Computed values

According to r2SCAN, SrIrF6 [No. 225] (remark: has imaginary modes; without LO-TO splitting) has a maximum zone-center phonon frequency (no LO-TO splitting) of 661 cm⁻¹.
According to r2SCAN, SrLa2HfO6 [No. 146] (remark: without LO-TO splitting) has a maximum zone-center phonon frequency (no LO-TO splitting) of 637 cm⁻¹.
According to PBEsol, Zr3Pt3ZnAl2 [Amm2] (remark: without LO-TO splitting) has a maximum zone-center phonon frequency (no LO-TO splitting) of 329 cm⁻¹.
According to HSE06, K2GaAlO4 [No. 10] (remark: without LO-TO splitting) has a maximum zone-center phonon frequency (no LO-TO splitting) of 598 cm⁻¹.
According to r2SCAN, NaCd2InSe3S [Cm] (remark: without LO-TO splitting) has a maximum zone-center phonon frequency (no LO-TO splitting) of 300 cm⁻¹.
At the r2SCAN level, Ba3Se2Te [No. 164] (remark: without LO-TO splitting) shows a maximum zone-center phonon frequency (no LO-TO splitting) of 149 cm⁻¹.
According to LDA, Ba2SrAs2 [No. 164] (remark: without LO-TO splitting) has a maximum zone-center phonon frequency (no LO-TO splitting) of 150 cm⁻¹.
At the r2SCAN+rVV10 level, In2ZrF6 [C2/m] (remark: has imaginary modes; without LO-TO splitting) shows a maximum zone-center phonon frequency (no LO-TO splitting) of 581 cm⁻¹.
At the r2SCAN+rVV10 level, MnPt3Se8 [R-3m] (remark: without LO-TO splitting) shows a maximum zone-center phonon frequency (no LO-TO splitting) of 274 cm⁻¹.
According to r2SCAN+U, In3MoO7 [No. 4] (remark: without LO-TO splitting) has a maximum zone-center phonon frequency (no LO-TO splitting) of 894 cm⁻¹.
According to PET-OMat-S (machine-learned potential), CoPt3 [No. 221] (remark: without LO-TO splitting) has a maximum zone-center phonon frequency (no LO-TO splitting) of 188 cm⁻¹.
According to PBEsol, SrPbTi2SnO8 [No. 8] (cell parameters taken from SrCaTi2SnO8) (remark: without LO-TO splitting) has a maximum zone-center phonon frequency (no LO-TO splitting) of 674 cm⁻¹.
According to r2SCAN+rVV10, AgInTeSe [No. 9] (remark: without LO-TO splitting) has a maximum zone-center phonon frequency (no LO-TO splitting) of 204 cm⁻¹.
According to r2SCAN+rVV10, Ta2Sb2S7 [No. 44] (remark: without LO-TO splitting) has a maximum zone-center phonon frequency (no LO-TO splitting) of 402 cm⁻¹.
According to PET-OMat-S+D3(BJ) (machine-learned potential), Cu2ZnSiSSe3 [No. 8] (remark: without LO-TO splitting) has a maximum zone-center phonon frequency (no LO-TO splitting) of 455 cm⁻¹.
According to r2SCAN, SC16 gallium(III) arsenide [No. 205] (remark: without LO-TO splitting) has a maximum zone-center phonon frequency (no LO-TO splitting) of 255 cm⁻¹. Measurements on GaAs (F-43m) find a highest zone-centre phonon of 269.1 cm⁻¹ (polycrystal, 295 K, micro-Raman).
According to r2SCAN+D3(BJ), Br (elemental bromine) [No. 87] (remark: without LO-TO splitting) has a maximum zone-center phonon frequency (no LO-TO splitting) of 209 cm⁻¹. Experimentally, Br (Cmce) has a highest zone-centre phonon of 302 cm⁻¹ (Raman spectroscopy).
At the r2SCAN level, BaReF6 [No. 148] (remark: without LO-TO splitting) shows a maximum zone-center phonon frequency (no LO-TO splitting) of 641 cm⁻¹.
At the PBEsol level, Ga4BNP4 [No. 8] (remark: without LO-TO splitting) shows a maximum zone-center phonon frequency (no LO-TO splitting) of 852 cm⁻¹.
At the PBEsol level, CaCd2Zn2Te5 [R3m] (remark: without LO-TO splitting) shows a maximum zone-center phonon frequency (no LO-TO splitting) of 230 cm⁻¹.
At the r2SCAN+D3(BJ) level, CdI2-type silicon(IV) sulfide [No. 164] (remark: without LO-TO splitting) shows a maximum zone-center phonon frequency (no LO-TO splitting) of 579 cm⁻¹. As measured, SiS2 (bulk chain structure of edge-sharing tetrahedra, Ibam) has a highest zone-centre phonon of 630 cm⁻¹ (Raman).
According to SevenNet-l3i5 (machine-learned potential), AgCu3Al3 [No. 160] (remark: without LO-TO splitting) has a maximum zone-center phonon frequency (no LO-TO splitting) of 331 cm⁻¹.
According to HISS, SrAg2Ga [No. 166] (remark: without LO-TO splitting) has a maximum zone-center phonon frequency (no LO-TO splitting) of 167 cm⁻¹.
At the r2SCAN level, Ga3AlPAs3 [Pmm2] (remark: without LO-TO splitting) shows a maximum zone-center phonon frequency (no LO-TO splitting) of 418 cm⁻¹.
At the HSE06 level, CsCl-type NiMn (+1.5% [111] uniaxial strain) (remark: without LO-TO splitting) shows a maximum zone-center phonon frequency (no LO-TO splitting) of 257 cm⁻¹.
According to r2SCAN, K2La2Ti3O10 [No. 139] (remark: without LO-TO splitting) has a maximum zone-center phonon frequency (no LO-TO splitting) of 876 cm⁻¹. Measurements on K2La2Ti3O10 (I4/mmm) find a highest zone-centre phonon of 875 cm⁻¹ (powder, FT-Raman spectroscopy).
According to PET-OMAD-S (machine-learned potential), ZrHf2Ru [No. 99] (remark: without LO-TO splitting) has a maximum zone-center phonon frequency (no LO-TO splitting) of 189 cm⁻¹.
At the r2SCAN level, Sr3LaNb3O12 [No. 146] (remark: without LO-TO splitting) shows a maximum zone-center phonon frequency (no LO-TO splitting) of 839 cm⁻¹.
According to PBEsol+U, manganese metagermanate ilmenite (remark: without LO-TO splitting) has a maximum zone-center phonon frequency (no LO-TO splitting) of 670 cm⁻¹.
According to MACE-MPA-0 (machine-learned potential), Ti6Nb4CoPd [No. 139] (biaxial ε_∥ = +0.5%, (110) plane) (remark: without LO-TO splitting) has a maximum zone-center phonon frequency (no LO-TO splitting) of 238 cm⁻¹.
According to PBEsol, PdAg8 [No. 139] (remark: without LO-TO splitting) has a maximum zone-center phonon frequency (no LO-TO splitting) of 165 cm⁻¹.
According to HSE06, NaSrAlF6 [No. 149] (remark: doubtful: two programs disagree under PBEsol; without LO-TO splitting) has a maximum zone-center phonon frequency (no LO-TO splitting) of 556 cm⁻¹.